orthorhombic rubidium calcium fluoride | r²SCAN | net magnetic moment μ: 0.00 μB/atom
CePtZn (space group Pnma) | r²SCAN (remark: the magnetic order is undecided) | net magnetic moment μ: 0.34 μB/atom
Ti5V3C2N2(010) slab (space group Cm), 6.8 Å thin film | r²SCAN | net magnetic moment μ: 0.35 μB/atom
Mn6FeCo (space group P4/mmm) | r²SCAN | net magnetic moment μ: 1.10 μB/atom
CoPt2 (space group Immm), with the lattice vectors of RhPt2 | HSE | net magnetic moment μ: 0.98 μB/atom
silver bismuth telluride (space group R-3m) | r2SCAN+rVV10 | net magnetic moment μ: 0.00 μB/atom
ZrMnPd6 (space group P4/mmm) | OFR2 | net magnetic moment μ: 0.54 μB/atom
Sc2LaCu (space group P4mm) | PBEsol+SOC | net magnetic moment μ: 0.00 μB/atom
Sr5Ca3Mn4Fe4O24 (space group Cm) | r2SCAN+U | net magnetic moment μ: 0.55 μB/atom
Sr2NiF6 (space group Pbca) | r2SCAN+U+rVV10 | net magnetic moment μ: 0.00 μB/atom
Pb3TiO5 (space group P2_1) | HSEsol | net magnetic moment μ: 0.00 μB/atom
Fe2Pd6Ag (space group C2/m) | r²SCAN | net magnetic moment μ: 0.91 μB/atom
Co2Pt8ZnCd (space group I4/mmm) | HSE | net magnetic moment μ: 0.47 μB/atom
Ti2CrRh (space group P4/mmm), (110) surface, 10.6 Å film | GGA-PBEsol | net magnetic moment μ: 0.34 μB/atom
Ag5Bi2F12 (space group C2/m) | r²SCAN | net magnetic moment μ: 0.05 μB/atom
Cu3Mo2O8(OH)2 (space group P-1) | r2SCAN+U (remark: the magnetic order is undecided) | net magnetic moment μ: 0.18 μB/atom
NaCaFeH6 (space group F-43m) | r²SCAN | net magnetic moment μ: 0.00 μB/atom
Ca3CoRhO6 (space group R-3c) | r²SCAN (remark: the magnetic order is undecided) | net magnetic moment μ: 0.36 μB/atom; vs experimental value: saturation moment per atom 0.3636 μB (in a saturating field, field-induced saturation magnetisation)
Ni3Pd3AgBi (space group Amm2) | WC | net magnetic moment μ: 0.10 μB/atom
Fr2NiCl4 (space group I4/mmm) | r2SCAN+U+rVV10 | net magnetic moment μ: 0.00 μB/atom
TiGeRuO6 (space group Cmm2) | r²SCAN | net magnetic moment μ: 0.00 μB/atom
cesium tetrabromocuprate (space group P4/mmm) | r2SCAN+rVV10 | net magnetic moment μ: 0.00 μB/atom
In4Hf3O12 (space group P-1) | HSE | net magnetic moment μ: 0.00 μB/atom
Co6Pd2Sn3Sb (space group Pmm2) | vdW-DF-cx | net magnetic moment μ: 0.39 μB/atom
Zr5Co (space group Cm) | r²SCAN | net magnetic moment μ: 0.00 μB/atom
spinel zinc thiochromite (space group Fd-3m) | optB88-vdW (remark: in its own antiferromagnetic order) | net magnetic moment μ: 0.00 μB/atom; vs experimental value: saturation moment per atom 0.8571 μB (single crystal, in a saturating field, 1.5 K, pulsed-field magnetisation)
CaCo3Pd4O12 (space group Im-3) | r2SCAN+U | net magnetic moment μ: 0.00 μB/atom
Na3Fe2Cl8 (space group C2/m) | r2SCAN+U+rVV10 | net magnetic moment μ: 0.69 μB/atom
CoPtCu3Al3 (space group P4mm) | GGA-PBEsol | net magnetic moment μ: 0.07 μB/atom
Ni3Pd (space group I4/mmm) | r²SCAN | net magnetic moment μ: 0.67 μB/atom; vs experimental value: Ni0.75Pd0.25 (alloy, Fm-3m): saturation moment per atom 0.59 μB
Nb5Sb2Te2 (space group C2/m) | r2SCAN+rVV10 | net magnetic moment μ: 0.00 μB/atom
Cr2ZrO7 (space group Pnnm) | r2SCAN+U | net magnetic moment μ: 0.20 μB/atom